Calculated properties

r²SCAN predicts that V₆RhGa in Pm-3 (remark: metallic, and in good metals electrons carry most of the heat) has an electronic thermal conductivity by Wiedemann Franz at 300 K of 7.6 W/(m K), a bulk over shear modulus of 2.20, a longitudinal sound speed of 6.72 km/s, a transverse sound speed of 3.58 km/s, a mean sound speed of 4.00 km/s, a Debye temperature of 501 K and a minimum lattice thermal conductivity of 1.4 W/(m K).
r²SCAN predicts that Fe2Co3Ge in P-3m1 (at 600 K) has a median free path (heat carriers) of 11 nm, a median speed (heat carriers) of 2.7 km/s and a median lifetime (heat carriers) of 4.6 ps.
HSE gives Ag(BF₄)₂ in C2/m a sizes of the largest moments within atomic spheres (Ag) of 0.66 μB.
r²SCAN predicts that Hf₂N (dihafnium nitride) in Pnnm has a reflectance (450 nm) of 39 %, a reflectance (550 nm) of 40 %, a reflectance (633 nm) of 47 % and a reflectance (650 nm) of 48 %.
r²SCAN predicts that Pd₂OCl₂ (palladium(II) oxide chloride) in I4₁/amd (remark: without LO-TO splitting) has a highest zone-center phonon of 643 cm⁻¹.
r²SCAN predicts that HfZr₃Bi₂P₂ in P3m1 has a wavelength (dip in reflectance) of 480 nm and a reflectance (dip in reflectance) of 45 %.
r²SCAN+rVV10 gives TiIr₂O₇ in P2₁/c a largest atomic moment of 0.60 μB, a magnetisation of 0.00 T, a size of the spin polarisation at Fermi level of 0.00 % and a lead of parallel spins over the best other order of -27 meV per magnetic atom.
r²SCAN predicts that BaSr₃Ni in Pm-3m has a reflectance (450 nm) of 53 %, a reflectance (550 nm) of 49 %, a reflectance (633 nm) of 48 % and a reflectance (650 nm) of 49 %.
the study of adsorption in HSE06+D4 (starting from r²SCAN's structures) predicts that the (100) face of MgGa in I4₁/a has an adsorption energy of Cl by HSE06+D4 of -2.05 eV.
r²SCAN gives ScNiSi in Pnma a root mean square Fermi speed of 0.39 ×10⁶ m/s, a coupling weighted logarithmic mean phonon energy of 20 meV, a coupling weighted root mean square phonon energy of 24 meV, a lambda times mean square phonon energy of 200 meV², a phonon energy below which half of lambda lies of 20 meV and a highest phonon energy of 49 meV.
r²SCAN predicts that LiC5H3O4N2·H2O in P1 has a powder d of 1.11 pm/V, a largest d with pump and harmonic polarised alike of 2.08 pm/V and a Miller ratio of 0.227 pm/V.
r²SCAN gives YbMgSn in P-62m a formation energy of -0.63 eV per atom.
r²SCAN gives CoNi₁₅Ge₄ in P4/mmm a site moments (Co) of 2.14 μB.
HSE gives the Hf(Ca) defect in Ca₂Al₂Hf₂O₉ in Pbcn a transition level above valence band (+2/+1) of 5.37 eV, a transition level below conduction band (+2/+1) of 1.47 eV, a transition level above valence band (+1/0) of 5.66 eV, a transition level below conduction band (+1/0) of 1.19 eV, a transition level above valence band (0/-1) of 5.75 eV and a transition level below conduction band (0/-1) of 1.10 eV.
r²SCAN+U predicts that BaMnF4 in I4/mcm has a Curie Weiss temperature of -4.1 K. In experiments on BaMnF4 (Cmc21), the Curie-Weiss temperature is -40 K.
r²SCAN predicts that Pd₇Cu₄Ag in C2/m has a mean Bader basin volume (Pd) of 15.5 Å³, a mean Bader basin volume (Cu) of 11.4 Å³ and a mean Bader basin volume (Ag) of 14.9 Å³.
r²SCAN+D3(BJ)-ATM predicts that KAsF₄ in C2 has a formation energy of -2.57 eV per atom.
r²SCAN gives Ti₁₂PdAl₃ in P4/mmm a magnetic moment of 0.00 μB per atom.
r²SCAN+D3(BJ) gives HfZr₂STe₅ in Cm a density of states within about 0.2 eV of the Fermi level of 0.175 states/eV per atom.
HSE predicts that RbCuRu₂O₈ in R-3 has a calculated band gap of 0.43 eV.
r²SCAN with HSE06 band edges predicts that the V(Na) defect in NaLaGa₄S₈ in Fddd (remark: further charges may be stable) has a transition level above valence band (0/-1) of 0.52 eV and a transition level below conduction band (0/-1) of 2.70 eV.
r²SCAN gives ZrNb2Ru3 in P4/mmm a magnetic moment of 0.14 μB per atom.
GGA-PBEsol gives orthorhombic calcium difluoride (remark: without LO-TO splitting) a highest zone-center phonon of 418 cm⁻¹. Experiment gives CaF2 (fluorite, Fm-3m) a highest zone-centre phonon of 323 cm⁻¹ (single crystal, 300 K, Raman spectroscopy).
HSEsol predicts that MgZn₄S₃Te₂ in R3m has a volume of 23.3 Å³ per atom.
r²SCAN+rVV10 gives Pd(111) in contact with polar orthorhombic hafnia-type HfO₂(110) a spacing of 2.08 Å.
r²SCAN+rVV10 predicts that MgTl₂Po₂ in Ibam has a field gradient Vzz (Mg) of 0.23 ×10²¹ V/m², a field gradient's asymmetry (Mg) of 0.81, a quadrupole coupling size (Mg) of 1.11 MHz, a highest NQR line (Mg) of 0.303 MHz, a field gradient Vzz (Tl) of 6.88 ×10²¹ V/m² and a field gradient's asymmetry (Tl) of 0.32.
r²SCAN predicts that V₂Mn₄Ga₃C₃ in C2/c has a plasma frequency of 1.73 eV, a rms Fermi velocity of 1.62 ×10⁵ m/s, a resistivity times mean free path of 29.5 ×10⁻¹⁶ Ω m², a lowest plasma frequency of 1.18 eV, a highest plasma frequency of 2.02 eV and a resistivity times mean free path along best axis of 22.5 ×10⁻¹⁶ Ω m².
r²SCAN predicts that CaCu₃ in R-3m has a shear modulus of 33.1 GPa, a Young's modulus of 87.9 GPa, a Poisson ratio of 0.33, a density of 6.06 g/cm³, a hydrostatic bulk modulus of 85.2 GPa and a universal anisotropy index of 0.15.
r²SCAN+rVV10 gives RbTl3Np2Se6 in C2/m an energy above hull of 49 meV/atom, a cohesive energy of 3.99 eV/atom, a density of 7.33 g/cm³ and a formation energy with spin-orbit coupling of -1.115 eV/atom.
r²SCAN gives RuRh₄Pt₅ in P4/mmm a resistivity times mean free path along worst axis of 6.23 ×10⁻¹⁶ Ω m² and a spin polarisation of current of -20 %.
r²SCAN predicts that MgPdPtAu in Pmmm has a field gradient Vzz (Mg) of 0.49 ×10²¹ V/m², a field gradient's asymmetry (Mg) of 0.77, a quadrupole coupling size (Mg) of 2.37 MHz, a highest NQR line (Mg) of 0.652 MHz, a field gradient Vzz (Pd) of -3.85 ×10²¹ V/m² and a field gradient's asymmetry (Pd) of 0.40.
r²SCAN gives La₃Pd₁₂Sn in P4/mmm a mean interband ε2 from 800 to 2500 nm of 20.